Simulation summary

[r2SCAN meta-GGA] BaNiZn4 in Immm: field gradient Vzz (Ba) = 7.71 ×10²¹ V/m², field gradient's asymmetry (Ba) = 0.26, quadrupole coupling size (Ba) = 44.0 MHz, highest NQR line (Ba) = 22.2 MHz, field gradient Vzz (Ni) = -5.20 ×10²¹ V/m², field gradient's asymmetry (Ni) = 0.79
[r2SCAN+rVV10] Rb3Ag2PuCl9 in C2/m: volume = 28.9 Å³ per atom
[HSEsol] Ca3WO6 (tricalcium tungstate) in P21/c: lattice constant a = 5.485 Å, lattice constant b = 5.764 Å, lattice constant c = 9.615 Å, cell angle β = 124.49 degrees [experimental value: a = 5.54, b = 5.79 Å (powder XRD, on the paper's own axes)]
[PBE0] Cs2HgSe2 in Pbam: computed least direct gap = 3.49 eV [experimental value: optical gap = 3.0 eV (at an unstated temperature, by diffuse reflectance, on a powder)]